Crystal, Symmetry, Case, Method, Remark, Result, measured
iridium monoboride, Cmcm, -, r²SCAN, -, formation energy -0.26 eV/atom, -
hexagonal molybdenum ditelluride (0001)/cubic indium antimonide (111)A interface, -, -, r²SCAN+rVV10 with HSE06 band edges, -, valence offset (film less substrate) -0.886 eV, -
C8H13Br2NO4, P21, -, r²SCAN, -, r2SCAN gap without the coupling 3.40 eV, -
ordered Ga1.75Al0.25O3, P-1, "substitutional magnesium impurity at the aluminum site, at the allowed chemical potentials that minimize its formation energy", r²SCAN with HSE06 band edges, further charges may be stable, formation energy with Fermi level at valence band top (charge 0) 2.04 eV; formation energy with Fermi level at valence band top (charge -1) 3.29 eV, -
ScPtNiGa, P-6m2, -, HSE06, -, formation energy -0.91 eV/atom, -
alpha-Zr, P63/mmc, -, r²SCAN, -, volume 23.5 Å³/atom, volume 23.28 Å³/atom (diffraction)
Pnma TiSi(001) on F-43m ThNiSn(110), -, -, r²SCAN+rVV10, this method failed a lab check: work of separation, work of separation 2.62 J/m², -
ZrFeAl3, Pnma, -, r²SCAN, -, field gradient Vzz (Zr) 7.46 ×10²¹ V/m²; field gradient's asymmetry (Zr) 0.06; quadrupole coupling size (Zr) 31.8 MHz; highest NQR line (Zr) 9.52 MHz; field gradient Vzz (Fe) 0.82 ×10²¹ V/m²; field gradient's asymmetry (Fe) 0.19, -
IrAsSe, Pca21, -, r²SCAN + SOC, -, "undoped Seebeck coefficient (a, 900 K) -160 μV/K; undoped Seebeck coefficient (b, 900 K) -198 μV/K; undoped Seebeck coefficient (c, 900 K) -187 μV/K", -
double perovskite Ba2MgWO6, Fm-3m, K on Ba's site, DD-RSH-CAM, further charges may be stable, transition level above valence band (0/-1) 1.63 eV; transition level below conduction band (0/-1) 3.90 eV, -
Mg14InBi, P4/mmm, "neutral indium-on-magnesium antisite defect (site 3 of 5), 32-atom supercell", HSE06, -, density of states within about 0.4 eV of the Fermi level 0.366 states/eV per atom, -
HgZn2O3, Fdd2, -, r²SCAN, -, elastic constant (C44) 37.6 GPa; elastic constant (C55) 40.3 GPa; elastic constant (C66) 13.9 GPa, -
Ti6CN2, P42/mnm, -, r²SCAN, without LO-TO splitting, highest zone-center phonon 688 cm-1, -
CaSc2FeS6, R-3, -, r²SCAN, doubtful, magnetic moment 0.30 μB/atom, -
Tl2CdNiF6, Fm-3m, -, r²SCAN+U, -, formation energy -2.23 eV/atom, -
IrPd2Zn8, Immm, -, r²SCAN, -, absorption of a small sphere in water (400 to 700 nm) 19 μm²/μm³; absorption of a small sphere in water (700 to 1350 nm) 5.2 μm²/μm³, -